First-principles data

Q: What does r2SCAN shifted to the HSE06 gap give for Mn3 Sc3 Se8 [R-3m, no. 166]?
A: The refractive index perpendicular to the c axis at 589 nm is 2.73 and the n (E ∥ c, λ = 589 nm) is 2.83.

Q: What does r2SCAN give for Mg2 O8 Sb2 Sr1 [R-3, no. 148]?
A: The m_h* (harmonic average over directions) is 2.637 m0.

Task: estimate the MEAM (force field) result for Fe1 Mn4 Ni5 [P2/m, no. 10].
Answer: bulk modulus K 161 GPa

Task: estimate the r2SCAN result for Ba6 Nb4 O18 Sn1(10-17) surface [R-3m, no. 166] (top layer BaO, then O and Ba, from the bulk band edges).
Answer: E_vac − E_CBM 1.49 eV

Task: estimate the HSE06 result for ordered Mg0.5Zn0.5Se(01-18) surface [R3m, no. 160] (top layer MgZnSe2, then MgZnSe2, from the bulk band edges).
Answer: E_vac − E_CBM 3.80 eV

Q: What does r2SCAN give for Nb1 Ni1 Zn1 [P-62m, no. 189]?
A: The imaginary part of the interband dielectric function at 3 eV is 20 and the imaginary part of the interband dielectric function at 5 eV is 6.8.

Task: estimate the HSE06+D3(BJ) result for ordered GaSe0.5S0.5 [R3m, no. 160] (-1% uniaxial strain along [1-100]).
Answer: computed direct band gap 2.169 eV, strain energy E_s 0.743 meV/atom and uniaxial stress (tension positive) -1.075 GPa

Q: What does r2SCAN give for Ag(Ir) in Ir1 O6 Sr4 [R-3c, no. 167] (1 in 4) (remark: doubtful)?
A: The ΔE_sub is 2.51 eV.

Q: What does r2SCAN+U give for Ba2ZrMoO6 [I4/mmm]?
A: The computed energy gap is 0.72 eV.

Q: What does r2SCAN give for LiTlHfF6 [P-31c]?
A: The n(Tl 6s) per atom summed over filled states is 1.9, the centre of gravity of the occupied Tl 6s states with respect to the top of the valence band is -1.21 eV, the n(Tl 6p) per atom summed over filled states is 0.3, the centre of gravity of the occupied Tl 6p states with respect to the top of the valence band is -3.08 eV, the n(Hf 5d) per atom summed over filled states is 1.5 and the centre of gravity of the occupied Hf 5d states with respect to the top of the valence band is -3.80 eV.

Task: estimate the r2SCAN result for recoil-free γ-ray resonance absorption by neptunium-237 in Fe1 Np1 O8 Sc2 [Cmmm, no. 65].
Answer: Np Mössbauer shift δ (w.r.t. NpAl2) -82 mm/s

Q: What does r2SCAN give for Hf2 Ni1 Rh5 [Pbam, no. 55]?
A: The V_zz(Hf) is 0.85 ×10²¹ V/m², the quadrupole asymmetry parameter for hafnium is 0.21, the magnitude of C_Q(Hf) is 69.0 MHz and the highest Hf NQR frequency is 14.7 MHz.

In the lab, NbN (ε, hexagonal, P63/mmc) shows a formation enthalpy of -236.6 kJ/mol.
Task: estimate the SCAN result for NbN [Fm-3m].
Answer: E_f -1.11 eV/atom

Q: What does r2SCAN+rVV10 give for Al1 In2 P3 [I-4m2, no. 119]?
A: The calculated density is 4.09 g cm⁻³, the decomposition energy ΔE_d (compound minus competing phases) is 14 meV/atom and the cohesive energy (E_coh) is 3.74 eV/atom.

Task: estimate the r2SCAN+U+rVV10 result for Cl6 Ni1 Np1 [P-31m, no. 162].
Answer: density of states effective mass for electrons 14 m0, N_C (300 K) 1.3e+21 cm⁻³, energy separation to the next conduction band of the same spin 0.19 eV, valence-band hole effective mass 11 m0, density of states effective mass of holes 8.1 m0 and valence band effective density of states N_v at 300 K 5.8e+20 cm⁻³

Q: What does r2SCAN give for Nb5 Ru6 Sc1 [P2/m, no. 10]?
A: The λ at the reflectance dip is 630 nm and the reflectivity at the dip wavelength is 55 %.

Task: estimate the rev-vdW-DF2 result for Pt2 S1 Se5 Sn1 [P3m1, no. 156].
Answer: E_f -0.36 eV/atom

Task: estimate the r2SCAN+rVV10 result for tetragonal Sr2TiO4(001) covered by cubic TiN(100) (remark: this method failed a lab check: work of separation).
Answer: ideal work of separation (W_sep) 0.89 J/m2

Q: What does r2SCAN+rVV10 give for Al2 S6 Ta1 Zn1 [R-3m, no. 166]?
A: The cell volume per atom is 19.8 Å³ per atom.

Q: What does r2SCAN+rVV10 give for Fr3 Pa1 Te4 [Cmmm, no. 65]?
A: The avg. Bader vol. (Fr) is 47.6 Å3, the avg. Bader vol. (Pa) is 23.2 Å3 and the avg. Bader vol. (Te) is 53.2 Å3.

Q: What does r2SCAN give for a-Fe65Ga6P21Zr8 (remark: a learned potential made the glass)?
A: The phonon heat capacity C_v(500 K) in the harmonic approximation is 0.442 J/g·K and the phonon heat capacity C_v(600 K) in the harmonic approximation is 0.446 J/g·K.

Q: What does r2SCAN+U give for nickel diarsenate [P1, no. 1]?
A: The m_e* is 0.40 m0.

Q: What does r2SCAN give for B1 Pd1 [I41/amd, no. 141] (on the lattice of CoB)?
A: The density of electronic states g(E) within roughly 0.2 eV on either side of the Fermi level is 0.384 states/eV per atom, the shear modulus (VRH average) is 189.1 GPa, the isotropic Young's modulus in the Voigt–Reuss–Hill (VRH) scheme is 526.9 GPa, the C11 is 936.9 GPa, the C12 is 722.1 GPa and the C13 is 730.7 GPa.

Q: What does r2SCAN give for Ba1 Ga2 Pd2 Y1 [P-3m1, no. 164]?
A: The E_f is -0.79 eV/atom.

Task: estimate the r2SCAN result for Cu1 Gd2 K1 Se4 [Cmcm, no. 63].
Answer: bulk modulus K 47 GPa

Q: What does r2SCAN give for Ca6 O15 Rh5 [R32, no. 155]?
A: The avg. Bader vol. (Ca) is 12.0 Å3, the avg. Bader vol. (Rh) is 11.3 Å3 and the avg. Bader vol. (O) is 12.9 Å3.

Q: What does r2SCAN shifted to the HSE06 gap with spin–orbit coupling give for La1 O6 Pa1 Sr2 [P21/c, no. 14]?
A: The refractive index at 589 nm for light polarized nearly perpendicular to the ab plane is 1.91, the refractive index for 589 nm light polarised parallel to the b-axis is 1.93 and the 589 nm refractive index along an indicatrix axis inclined at 4° to a is 1.93.

Q: What does HSE06 give for holes trapped by the film itself in non-crystalline Nb0.2857O0.7143 (remark: this method failed its lab check; a learned potential made the glass)?
A: The standard deviation of the (+2/+1) charge transition level above the VBM across sites is 0.24 eV, the standard deviation of the (+1/0) charge transition level above the VBM across sites is 0.15 eV and the standard deviation of the (+2/0) charge transition level above the VBM across sites is 0.14 eV.

Experimentally, Dy1 Ga1 (Cmcm) has a volume of 24.02 Å³/atom (diffraction).
Q: What does r2SCAN give for Dy1 Ga1 [Cmcm, no. 63]?
A: The cell volume per atom is 23.6 Å³ per atom.

Task: estimate the r2SCAN+rVV10 result for Cl4 K6 O1 [R-3c, no. 167].
Answer: n(K 3p) per atom summed over filled states 6.0, centre of gravity of the occupied K 3p states with respect to the top of the valence band -13.80 eV, n(O 2p) per atom summed over filled states 5.4, centre of gravity of the occupied O 2p states with respect to the top of the valence band -0.08 eV, n(Cl 3p) per atom summed over filled states 5.8 and centre of gravity of the occupied Cl 3p states with respect to the top of the valence band -3.79 eV

Q: What does r2SCAN give for Li1 N3 Si2 [Cmc21, no. 36] (at 300 K)?
A: The phonon thermal conductivity in the a direction inside one 100 nm grain is 23 W/m-K, the b-axis κ_ph within one 100 nm crystallite is 28 W/m-K and the phonon thermal conductivity in the c direction inside one 100 nm grain is 30 W/m-K.

Q: What does r2SCAN+rVV10 give for Ba1 Cs1 P1 Te4 [P21/m, no. 11]?
A: The energy above hull (E_hull) is 60 meV/atom, the cohesive energy (E_coh) is 3.26 eV/atom, the calculated density is 4.83 g cm⁻³ and the formation energy per atom including spin-orbit coupling is -0.897 eV/atom.